Simulation summary

DFT (r2SCAN) predicts that ScMg2Au3 (P4/mmm) has an unscreened Drude plasma energy of 6.49 eV, a minimum unscreened plasma energy over polarizations of 6.04 eV, a lowest-energy plasmon of 10.49 eV, a plasmonic FOM (−Re ε/Im ε) at 633 nm of 0.88, an opaque-surface solar absorptance α_sol of 25 % and a luminous transmittance T_lum for a 10 nm thin film of 35 %.
r2SCAN+rVV10 predicts that B-ended ReB2 (0001) covered by Li (110) has an interface separation energy of 2.76 J m-2, a work of adhesion (lesser of the work of separation and twice the metal surface energy) of 1.10 J m-2, an equilibrium contact angle of 0 ° and an interface distance d_int of 1.58 Å.
r2SCAN+rVV10 gives a Cs3TaSb8(3 1 -1) slab (C2) a γ_surf of 0.20 J m-2.
HSE06+D3 predicts that scheelite-type lead tungstate (remark: D3 may have made this false) has a theoretical direct gap Eg^dir of 4.54 eV. When it is measured, the band gap is 3.9 eV (scheelite).
hybrid DFT (HSE06) gives La_Ca in anti-Ruddlesden-Popper Ca4Sb2O (Wyckoff position 4e at (0, 0, 0.17)) a (+1/0) CTL above the VBM of 1.54 eV and a (+1/0) CTL below the CBM of 0.00 eV.
derived from AMSET without the carriers' screening of phonons (r2SCAN's bands fitted to HSE06's, with spin-orbit coupling), and from the phonons' Boltzmann equation (r2SCAN+rVV10) gives indium monosulfide (P63/mmc) a dimensionless figure of merit at 600 K, optimized over hole concentration, with the phonon thermal conductivity scaled from 300 K of 0.080.
DFT (r2SCAN) gives SrAg2SiF8 (P2/m) a ΔHf of -2.85 eV atom⁻¹.
r2SCAN+U and HSE06 gives BaLaCrO4 (I4mm) (remark: signs depend on the cell's orientation) an e15 of 0.93 C/m², an e31 of 0.18 C/m² and an e33 of 0.03 C/m².
DFT (r2SCAN) gives La3Mg3Ir2In (P-62m) a number of electrons in occupied 5s states per In atom of 1.4, an occupied In 5s band center relative to the Fermi level of -5.92 eV, a number of electrons in occupied 5p states per In atom of 3.3 and an occupied In 5p band center relative to the Fermi level of -1.88 eV.
r2SCAN+rVV10 predicts that ordered Sn2Se0.5S2.5 (C2/m) has an elastic shear modulus of 15.3 GPa, an E of 38.9 GPa, a Poisson's ratio of 0.27, a crystallographic density Dx of 4.61 g/cm^3, a bulk modulus of 15.2 GPa and an AU of 7.9.
AMSET without the carriers' screening of phonons (r2SCAN's bands fitted to HSE06's, with spin-orbit coupling) gives Sr6Sn2NH (Fm-3m) (temperature: 600, bands: hse06, carriers: holes, doping: 19) a Seebeck coefficient calculated with AMSET at 600 K and a hole concentration of 10¹⁹ cm⁻³ of 292 μV K⁻¹, a p-type PF_max (AMSET, 600 K) of 14.8 μW/(cm K²), a (S²σ)_max for hole doping along the highest-PF axis (AMSET, T = 600 K) of 14.8 μW/(cm K²), an AMSET peak σS² along the most favorable axis divided by σS² along the least favorable axis at equal p-type doping and 600 K of 1.0 and a maximum p-type thermoelectric figure of merit at 600 K (assumed κL) of 0.56.
r2SCAN+rVV10 gives Sb2Se (C2/m) an unscreened Drude plasma energy of 6.74 eV, a minimum unscreened plasma energy over polarizations of 6.12 eV, a lowest-energy plasmon of 16.67 eV, a plasmonic FOM (−Re ε/Im ε) at 633 nm of 0.43, an opaque-surface solar absorptance α_sol of 26 % and a luminous transmittance T_lum for a 10 nm thin film of 14 %.
DFT (r2SCAN) gives La3Pd4Ag2 (C2/m) an ε″ (interband, 3 eV) of 13 and an ε″ (interband, 5 eV) of 5.9.
DFT (r2SCAN) predicts that Sr3Ir2O7 (P2/c) has an elongation of the equilibrium morphology of 1.02, a largest {hkl} Wulff area fraction of 43 % and a surface energy weighted by Wulff facet area fractions of 0.92 J m-2.
DFT (r2SCAN) gives Pd5Zn3 (Cmmm) an ε″ (interband, 0.5 eV) of 52, an ε″ (interband, 0.75 eV) of 33, an ε″ (interband, 1 eV) of 25, an ε″ (interband, 1.25 eV) of 26, an ε″ (interband, 1.5 eV) of 25 and an ε″ (interband, 2 eV) of 20.
hybrid DFT (HSE06) predicts that ScTiPt4Al2 (P4/mmm) has a ΔHf of -1.20 eV atom⁻¹.
DFT (r2SCAN) gives niobium oxyphosphate (P4/n) an electron effective mass for density of states calculations of 5.0 m0, a Nc at 300 K of 2.8e+20 cm^-3, an energy separation between the two lowest conduction bands of 0.00 eV, a hole effective mass mh* of 2.5 m0, a valence-band density-of-states effective mass of 6.8 m0 and a 300 K effective density of valence-band states NV of 4.5e+20 cm^-3.
DFT-PBEsol predicts that an Y3PtIn3Sn2(10-10) slab (P-62m) (slab thickness = 6.5 Å) has a theoretical band-gap energy of 0.00 eV.
r2SCAN+rVV10 predicts that AuSiTe (C2/m) has a Vzz(Si) of -4.53 ×10²¹ V/m², a Si-site field-gradient asymmetry parameter of 0.13, a Vzz(Te) of -28.0 ×10²¹ V/m² and a Te-site field-gradient asymmetry parameter of 0.47.
MACE-MPA-0 (machine-learned potential) gives LiGeNO (Pmmn) an incompressibility of 127 GPa.
BEEF-vdW predicts that WRu2Pt (P4/mmm) has a minimum optical phonon frequency ω_min at the Γ point (imaginary modes negative) of 37.70 cm⁻¹.
GW (G₀W₀@r2SCAN) gives barium triselenide (P-421m) a theoretical direct gap Eg^dir of 2.37 eV, a QP renormalization factor Z_VBM of 0.76, a quasiparticle weight at the conduction band minimum of 0.78, a theoretical band gap with SOC of 2.22 eV and a theoretical smallest direct gap including spin–orbit coupling (SOC) of 2.32 eV. When it is measured, the smallest direct gap is 1.7 eV (powder, optical absorption edge) and the band gap is 1.6 eV (powder, optical absorption edge).
DFT-PBEsol gives Nb2W3C2N3 (P3m1) a theoretical band-gap energy of 0.00 eV.
DFT (r2SCAN) predicts that Rb2VI5Br (Fmm2) has a mean-field transition temperature TMF of 73 K and a paramagnetic Curie temperature θp of 73 K.